crystal; space group; system; lab value; functional; remark; result
InGa2TeSe2; -; sheet; -; r²SCAN; -; directional harmonic mean hole mass ⟨1/m_h*⟩⁻¹ 0.256 m_0
SrMgPd₄Sn₂(11-20) surface; R-3m; 9.0 Å thick film; -; rev-vdW-DF2; -; electron work function 4.02 eV
Ba2TcF8; C2/m; -; -; r²SCAN; -; net magnetization 0.27 Bohr magnetons per atom
Sc₃AlO₆(21-34) surface; R-3; terminated by ScO over ScO₂, from the bulk band edges; -; HSE06; -; VBM depth below vacuum 7.01 eV
amorphous Sb27In9Se54S10; -; -; -; r2SCAN+rVV10; "a learned potential made the glass; its conductivities tend to be high"; "amorphous limit of thermal conductivity (Cahill–Pohl) at 300 K 0.29 W/(m·K); high-temperature amorphous limit of thermal conductivity (Cahill–Pohl) 0.29 W/(m·K); compressional wave velocity 2.38 km/s; transverse sound speed c_T 1.32 km/s"
HoNi₂B₂; C2/c; -; volume = 12.08 Å³/atom (diffraction); r²SCAN; -; atomic volume 11.8 Å3/atom
Ti4FeN2; Cmcm; -; -; r²SCAN; -; "unscreened plasma energy of the conduction electrons 3.02 eV; lowest bare plasma energy over all polarisations 2.55 eV; lowest-energy plasmon 12.95 eV; percentage of solar radiation absorbed by an opaque slab 45 %; VLT (10 nm film) 21 %; spectral width of the indefinite-permittivity range 0.00 eV"
MAX-phase Ti₃AuC₂; -; -; -; r²SCAN; -; density of states at the Fermi energy including spin-orbit interaction 0.50 per eV per atom